DFT results

According to HSE06, NiBr3 (R-3) has a calculated energy band gap of 0.00 eV.
According to WC, γ-iron disilicide(110) (5.7 Å film) has a calculated energy band gap of 0.00 eV. In experiments on bulk FeSi2 (β, Cmce), the band gap is 0.89 eV (direct, optical absorption).
According to r²SCAN, HfV3Ga2N2 (P3m1) has a calculated energy band gap of 0.00 eV.
According to r2SCANh, chromium dinitride (CrN2) (P6_3/mmc) has a calculated energy band gap of 1.02 eV.
According to HSE06, KH2N (Cm) has a calculated energy band gap of 3.35 eV.
According to r²SCAN, TiFe4Rh (F-43m) has a calculated energy band gap of 0.00 eV.
At the SOGGA11 level, hexagonal zinc(II) selenide (-1.5% uniaxial strain along [11-20]) shows a calculated energy band gap of 1.84 eV. Experimentally, unstrained ZnSe (wurtzite, P63mc) has a band gap of 2.8 eV.
At the HSE06 level, ordered PbZnSe1.5Te0.5 (Cm) shows a calculated energy band gap of 1.35 eV.
At the HSE06 level, Cu3Au-type Ni3Sn (+1% biaxial strain in the (001) plane, other dimensions held) shows a calculated energy band gap of 0.00 eV. Measurements on unstrained Ni3Sn (P63/mmc) find a band gap of 0 eV (a metal, no gap).
According to HSE06, AuAgBi4 (P4/mmm) has a calculated energy band gap of 0.00 eV.
According to HSE06, BiPtTe (P2_1/m) has a calculated energy band gap of 0.00 eV. Measurements on BiPtTe (pyrite type) find a band gap of 0 eV (a metal, no gap).
At the HSE06+D3(BJ) level, C14H14N4O6 (P-1) (at 1.5 GPa) shows a calculated energy band gap of 3.47 eV.
At the HSE06 level, gallium(III) nitride (GaN) (Fm-3c) shows a calculated energy band gap of 3.26 eV. When GaN (wurtzite, P63mc) is measured, the band gap is 3.4 eV (at Γ).
According to B3PW91, ordered In0.25Ga0.75P0.25Sb0.75 (Amm2) has a calculated energy band gap of 0.95 eV.
At the HSE06 level, Ba3Ir2O9 (R3m) shows a calculated energy band gap of 2.19 eV.
At the r²SCAN level, MnPd2Au (P4/mmm) shows a calculated energy band gap of 0.00 eV.
At the r²SCAN level, Ti4Al3 (I4/mmm) (on the lattice of V4Al3) shows a calculated energy band gap of 0.00 eV.
At the r²SCAN level, paramelaconite (Cu4O3) (+0.75% uniaxial strain along [100]) shows a calculated energy band gap of 0.00 eV. Measurements on Cu4O3 (I41/amd) find a band gap of 1.34 eV (film, UV-visible transmission).
At the PBEsol level, W2AlC (P6_3/mmc) (on the lattice of Ti2AlC) shows a calculated energy band gap of 0.00 eV.
At the G0W0 with spin-orbit coupling level, Mg2GaSbTe2 (P3m1) shows a calculated energy band gap of 1.09 eV.
According to HSE06, the (111) surface of Hf6Al2N (Fm-3m) (5.0 Å film) has a calculated energy band gap of 0.00 eV.
According to HSE06, C18H14N2O (C2/c) has a calculated energy band gap of 2.63 eV.
According to r²SCAN, Sr2(CO3)2Cl (C2/m) has a calculated energy band gap of 0.00 eV.
According to HSE06, CaHf2F11 (Ibam) has a calculated energy band gap of 0.00 eV.
At the PBEsol level, GaAl6NAs6 (Cm) (on the lattice of GaAl6NP6) shows a calculated energy band gap of 0.22 eV.
According to MS-PBEl, TiGa (Cmcm) has a calculated energy band gap of 0.00 eV.
According to r2SCANh, Ba4N2HI (R-3m) (+0.75% uniaxial strain along [0001]) has a calculated energy band gap of 1.98 eV.
At the HSE06 level, TlBa4SbO8 (Cmmm) shows a calculated energy band gap of 3.28 eV.
At the HSE06 level, Rb3Pm3ZrS8 (R-3m) (remark: 4f levels left out) shows a calculated energy band gap of 2.72 eV.
At the HSE06 level, Ho2NiB4O10 (P21/c) (remark: 4f levels left out) shows a calculated energy band gap of 5.26 eV.
According to HSE06, ordered Sn0.25Ge0.75 (R3m) (+1% biaxial strain in the (0001) plane) has a calculated energy band gap of 0.00 eV.
At the HSE06 level, β-trisilicon tetranitride (P6_3/m) (+3.38% shear strain between [0001] and [1-100]) shows a calculated energy band gap of 5.79 eV. Measurements on unstrained Si3N4 (amorphous) find a band gap of 5.0 eV (298 K).